The first ionization energy is 8.34 eV for palladium, 6.11 eV for calcium, 8.96 eV for platinum, 5.86 eV for terbium, 12.97 eV for chlorine, 5.39 eV for lithium, 4.34 eV for potassium, 7.55 eV for tantalum, 5.97 eV for americium and 6.11 eV for erbium.